Task: estimate the CHGNet 0.3.0 (machine-learned potential) result for FeB-type TiSi.
Answer: lowest optical phonon at the zone centre (negative if imaginary) 114.4 cm⁻¹

Task: estimate the DFT-r2SCAN result for RhSbTe in Pca21, no. 29.
Answer: mean Bader charge (Rh) -0.38 e, mean Bader charge (Sb) 0.44 e and mean Bader charge (Te) -0.07 e

Task: estimate the PET-OMAD-S+D3(BJ) (machine-learned potential) result for CBrN in P4/nmm, no. 129 (at 1.5 GPa) (remark: without LO-TO splitting).
Answer: highest zone-center phonon 2211 cm⁻¹
Experimentally, CBrN (Pmmn) at ambient pressure has a highest zone-centre phonon of 2190 cm⁻¹ (polycrystal, 78 K, Raman).

Task: estimate the r2SCAN+rVV10 result for MgGaAlTe4 in I-4 (at 600 K).
Answer: lattice thermal conductivity (a) 2.0 W/(m K), lattice thermal conductivity (b) 2.0 W/(m K) and lattice thermal conductivity (c) 2.7 W/(m K)

Task: estimate the rev-vdW-DF2 result for Au3InSb2 in I4/mmm, no. 139 (+1.8% shear strain between [100] and [001]).
Answer: calculated band gap 0.00 eV

Q: What does DFT-r2SCAN give for Sr2Zn4Sn3Bi in P-4m2, no. 115?
A: The shear modulus is 19.0 GPa, the Young's modulus is 50.6 GPa, the Poisson ratio is 0.33, the density is 6.59 g/cm³, the hydrostatic bulk modulus is 50.4 GPa and the universal anisotropy index is 1.3.

Task: estimate the DFT-r2SCAN result for Fe4Pt in I4/m, no. 87.
Answer: elastic constant (C11) 307 GPa, elastic constant (C12) 122 GPa, elastic constant (C13) 162 GPa, elastic constant (C33) 268 GPa, elastic constant (C44) 122 GPa and elastic constant (C66) 81.2 GPa

Q: What does DFT-r2SCAN give for Mg2Co in I4/mcm, no. 140?
A: The wavelength (dip in reflectance) is 690 nm and the reflectance (dip in reflectance) is 47 %.

Q: What does HSE06 + SOC give for the InAlP (31.25% In)/AlGaAs (12.5% Al) interface, pseudomorphic on AlAs(001)?
A: The electron barrier from the first layer into the second is 0.060 eV, the hole barrier from the first layer into the second is -0.711 eV, the calculated first layer's gap is 2.060 eV and the calculated second layer's gap is 1.409 eV.

Q: What does r2SCAN + SOC give for electron carriers in Cs2Hg3Sn2S8 in P-1, no. 2?
A: The Seebeck coefficient at 600 K (doping 1e+18 per cm³) is -453 μV/K, the Seebeck coefficient at 600 K (doping 1e+19 per cm³) is -260 μV/K and the Seebeck coefficient at 600 K (doping 1e+20 per cm³) is -100 μV/K.

Q: What does DFT-r2SCAN give for Y4SbAsS2 in P2/m, no. 10?
A: The wavelength (dip in reflectance) is 710 nm and the reflectance (dip in reflectance) is 20 %.

Q: What does DFT-r2SCAN give for BaAlGeF in P4/nmm, no. 129?
A: The formation energy is -1.91 eV per atom.